DFT results

Q: What does r2SCAN shifted to the HSE06 gap give for monoclinic Rb3PuO4(OH)2·H2O (space group P2_1/c)?
A: The n(0) is 1.74, the electronic dielectric constant is 3.04, the n at 589 nm is 1.78, the optical anisotropy Δn in the long-wavelength limit is 0.124, the birefringence at 589 nm is 0.134 and the Abbe number (νd) is 26.

Task: estimate the HSE06 hybrid DFT result for monoclinic Cd2Hg3Se2TeS2 (space group Pm) (at 3 GPa).
Answer: calculated minimum direct band gap 0.529 eV

Q: What does DFT-LDA give for rock-salt indium monoarsenide (space group Fm-3m)?
A: The V/N is 22.0 A^3/atom.
Measurements on InAs (F-43m) find a volume of 27.79 Å³/atom (diffraction).

Q: What does r2SCAN, of the electrons alone, at long wavelengths give for orthorhombic Sr18PdTi6Ge2O36 (space group Fmmm)?
A: The index of refraction (n) is 2.134 and the birefringence magnitude is 0.069.

Task: estimate the r2SCAN meta-GGA result for orthorhombic HfRuPtCu (space group Pmmm).
Answer: Cu 3d orbital occupancy per atom 9.7 and Cu 3d-band center vs. EF (occupied states) -2.90 eV

Task: estimate the r2SCAN meta-GGA result for Sc2CrRu5B2 (space group P4/mbm).
Answer: imaginary dielectric function ε2 (interband only) at 3 eV 19 and imaginary dielectric function ε2 (interband only) at 5 eV 11

Task: estimate the r2SCAN meta-GGA result for tetragonal Li2InGaSe4 (space group I-4) (+3% uniaxial strain along [001]) (remark: without LO-TO splitting).
Answer: highest Γ-point phonon frequency 355 cm-1

Task: estimate the r2SCAN+rVV10 with HSE06 band edges result for Te-site F (F(Te)) in orthorhombic CsHoZnTe3 (space group Cmcm) (site 8f at 0 0.38 0.56, in the growth that favours it most) (remark: further charges may be stable).
Answer: defect formation energy ΔHD,q (q = +1, EF = EV) 0.52 eV and defect formation energy ΔHD,q (q = -1, EF = EV) 3.21 eV